Calculated properties

Formula	Symmetry	System	Theory	Remark	Result	measured
cubic perovskite OsKO₃	-	-	DFT-PBEsol	-	enthalpy of formation -1.33 eV atom⁻¹	-
wolframite TaInO₄	#13	under biaxial strain of -1% in the (010) plane	DFT-PBEsol	-	hole conductivity effective mass (directional harmonic mean) 2.006 m0; median optical transition energy E_med 7.330 eV; strain energy 2.327 meV atom⁻¹; ⟨σ∥⟩ (tension positive) -2.849 GPa	-
Cd₂PbLi₆O₆	#148	-	DFT (r2SCAN)	-	mean atomic volume 10.8 A^3/atom	-
SnHf₂Sb₃	#115	neutral vacancy on the Sb sublattice (8-fold site), 24 atoms/cell	DFT (r2SCAN)	-	average DOS within approximately ±0.4 eV of the Fermi level 0.407 states/eV per atom	-
Mo-B-W glass (40 at.% B and 6 at.% W, balance Mo)	-	-	DFT (r2SCAN)	a learned potential made the glass; not converged	absolute Seebeck coefficient at room temperature -2.6 μV K⁻¹	-
Ti₂CeO₆	#15	n-type conduction	HSE06 + SOC	The electrons are so heavy that they may hop rather than move in bands, which the calculation assumes	Seebeck coefficient at 900 K and a carrier concentration of 1e+18 cm⁻³ -959 μV K⁻¹; Seebeck coefficient at 900 K and a carrier concentration of 1e+19 cm⁻³ -761 μV K⁻¹; Seebeck coefficient at 900 K and a carrier concentration of 1e+20 cm⁻³ -562 μV K⁻¹; Seebeck coefficient at 900 K and a carrier concentration of 1e+21 cm⁻³ -363 μV K⁻¹	-
Cu₂NiTa	#59	-	EAM (force field)	-	frequency of the lowest Γ-point optical mode (negative values denote imaginary frequencies) 92.62 cm⁻¹	-
C₃S₈	#2	-	r2SCAN+D3(BJ)	-	cell length a 4.342 Å; unit-cell edge length b 9.111 Å; lattice constant c 11.74 Å; ρ 2.154 g cm⁻³; average nearest-neighbor distance 1.744 Å; min. C–1NN distance 1.366 Å	a = 4.42, b = 9.136, c = 11.762 Å (X-ray diffraction, on the paper's own axes)
Al₄RhSc₅	#123	-	DFT (r2SCAN)	-	enthalpy of formation -0.59 eV atom⁻¹	-
ordered Hf₁.₅Zr₁.₅N	#155	under 3 GPa	DFT-PBEsol	-	mean atomic volume 16.9 A^3/atom	-
AlTl₄F₇	#12	-	r2SCAN+rVV10	-	DOS effective mass md* of the conduction band 1.9 m0; conduction-band effective DOS at room temperature 6.7e+19 per cm³; energy difference between the first and second conduction bands 0.11 eV; effective mass of a hole (m*h) 2.7 m0; m*_DOS,h 7.9 m0; effective valence band density of states (300 K) 5.6e+20 per cm³	-
Ba2IrAuZn6	Fm-3m	-	DFT (r2SCAN)	-	density of states at the Fermi level 0.33 per eV per atom	-